{"compound": "rhombohedral CuNbO3", "space_group": "No. 148", "method": "r²SCAN", "energy of formation [eV per atom]": -2.07}
{"compound": "NbV2", "space_group": "Fd-3m", "system": "(110) surface", "method": "r²SCAN", "surface energy [J/m²]": 2.74}
{"compound": "Fe2MnGa", "space_group": "I4/mmm", "system": "(101) surface, ending in half a plane of Fe over Mn and, on the other side, ending in half a plane of Fe over Ga", "method": "r²SCAN", "mean surface energy [J/m²]": 2.01, "mean tensile surface stress averaged over directions [N/m]": 1.8}
{"compound": "BaLa2Ti3O10", "space_group": "Cmcm", "method": "r2SCAN shifted to the HSE06 gap", "refractive index at long wavelengths": 2.16, "electronic permittivity": 4.65, "refractive index at 589 nm": 2.22, "birefringence at long wavelengths": 0.029, "birefringence at 589 nm": 0.025, "Abbe number": 26}
{"compound": "orthorhombic CuScSb2S5", "space_group": "No. 36", "system": "Zr dopant on a Sc site, optimal growth conditions for forming the defect", "method": "r2SCAN+rVV10 with HSE06 band edges", "formation energy with Fermi level in mid gap [eV]": 0.14}
{"compound": "Y0.875Gd0.125TiO3", "space_group": "No. 62", "system": "random mixed crystal", "method": "r2SCAN+U", "mean sizes of spin moments in atomic spheres (Gd) [μB]": 6.82, "mean sizes of spin moments in atomic spheres (Ti) [μB]": 0.68}
{"compound": "orthorhombic IrGaGe2", "space_group": "No. 63", "method": "r²SCAN", "elastic constant (C11) [GPa]": 218, "elastic constant (C12) [GPa]": 101, "elastic constant (C13) [GPa]": 116, "elastic constant (C22) [GPa]": 294, "elastic constant (C23) [GPa]": 59.3, "elastic constant (C33) [GPa]": 204}
{"compound": "ZrTiSe4", "space_group": "P2/m", "system": "holes", "method": "r2SCAN + SOC", "remark": "The undoped crystal's own electrons and holes change the coefficient by 10 μV/K or more up to 10¹⁹ per cm³ at 300 K, up to 10²⁰ at 600 K and up to 10²⁰ at 900 K, and the second set's often at heavier doping and lower temperature too. Those values hang on the overlap, and on giving electrons and holes the same relaxation time. r2SCAN can close a real gap. HSE06 gives these bands a gap of 0.23 eV", "Seebeck coefficient at 900 K (doping 1e+18 per cm³) [μV/K]": 23, "Seebeck coefficient at 900 K (doping 1e+19 per cm³) [μV/K]": 26, "Seebeck coefficient at 900 K (doping 1e+20 per cm³) [μV/K]": 57, "Seebeck coefficient at 900 K (doping 1e+21 per cm³) [μV/K]": 81}
{"compound": "monoclinic TlMn2Se4", "space_group": "No. 10", "method": "HSE06", "calculated gap of one spin [eV]": 1.44}
{"compound": "orthorhombic CsRbPdS2", "space_group": "No. 44", "method": "r2SCAN+rVV10", "distance to the next valence band [eV]": 0.59}
{"compound": "double perovskite Sm2MgIrO6", "method": "r²SCAN", "field gradient Vzz (Mg) [×10²¹ V/m²]": 0.77, "field gradient's asymmetry (Mg)": 0.22, "quadrupole coupling size (Mg) [MHz]": 3.72, "highest NQR line (Mg) [MHz]": 1.11}
{"compound": "PdF4", "space_group": "Fdd2", "system": "(011) surface", "method": "r2SCAN+rVV10", "remark": "may be polar", "surface energy [J/m²]": 0.54}
{"compound": "tetragonal ZnCdSi2As4", "space_group": "No. 82", "method": "PBEsol", "mean electron mass [electron masses]": 0.07}
{"compound": "monoclinic Cs2BaAs2O6", "space_group": "No. 12", "method": "r²SCAN", "electron mass (at 9° from the normal to the ab plane) [m_e]": 0.71, "electron mass (along b) [m_e]": 0.96, "electron mass (at 9° from a) [m_e]": 1.2}
{"compound": "cubic MoMn2Ga", "space_group": "No. 225", "method": "r²SCAN", "remark": "doubtful", "bulk modulus [GPa]": 131}
{"compound": "CoSi(110)/BaMg2Bi2(0001) interface", "method": "r2SCAN+rVV10 with HSE06 band edges", "remark": "this method failed a lab check: a barrier's change between two metals on one substrate", "electron barrier [eV]": 0.44}
{"compound": "tetragonal SrPbMo2O8", "space_group": "No. 82", "system": "[001] axis strained uniaxially by -0.8%", "method": "HSE06+BSE", "remark": "doubtful: the k-points may have missed a band edge, or a crossing of bands", "binding energy of the lowest direct exciton [eV]": 1.135}
{"compound": "rhombohedral MgFe2PaO6", "space_group": "No. 146", "method": "r2SCAN+U shifted to the HSE06 gap", "calculated onset above band gap [eV]": 1.24, "onset of direct absorption at 10 per μm [eV]": 3.14, "direct absorption at 589 nm [per μm]": 0.00, "efficiency of an ideal solar cell 0.5 μm thick by direct absorption [%]": 1.4}
{"compound": "ScAuZn4", "space_group": "P6/mmm", "method": "r²SCAN", "interband ε2 (0.5 eV)": 62, "interband ε2 (0.75 eV)": 73, "interband ε2 (1 eV)": 56, "interband ε2 (1.25 eV)": 32, "interband ε2 (1.5 eV)": 26, "interband ε2 (2 eV)": 16}
{"compound": "Ir", "space_group": "I4/mmm", "method": "HISS", "volume [Å³ per atom]": 14.3, "lab value": "Ir (Fm-3m): volume = 14.15 Å³/atom (diffraction)"}
{"compound": "monoclinic ordered Sn0.25Si0.375Ge0.375", "space_group": "No. 8", "method": "GFN1-xTB (tight binding)", "volume [Å³ per atom]": 24.9}
{"compound": "monoclinic Ag2Cr2GeS6(010) surface", "space_group": "No. 12", "system": "terminated by AgCr over 2 S and, on the other side, terminated by GeS2 over AgCr", "method": "r²SCAN", "mean surface energy [J/m²]": 0.62, "filled surface states above valence top [eV]": 0.32, "empty surface states below conduction bottom [eV]": 0.16, "mean tensile surface stress averaged over directions [N/m]": 0.2}
{"compound": "Y6AgZn5", "space_group": "Cmmm", "method": "r²SCAN", "interband ε2 (0.5 eV)": 34, "interband ε2 (0.75 eV)": 17, "interband ε2 (1 eV)": 16, "interband ε2 (1.25 eV)": 18, "interband ε2 (1.5 eV)": 18, "interband ε2 (2 eV)": 15}
{"compound": "La2RhPtGa6", "space_group": "Amm2", "method": "LDA", "density of states within about 0.4 eV of the Fermi level [states/eV per atom]": 0.526}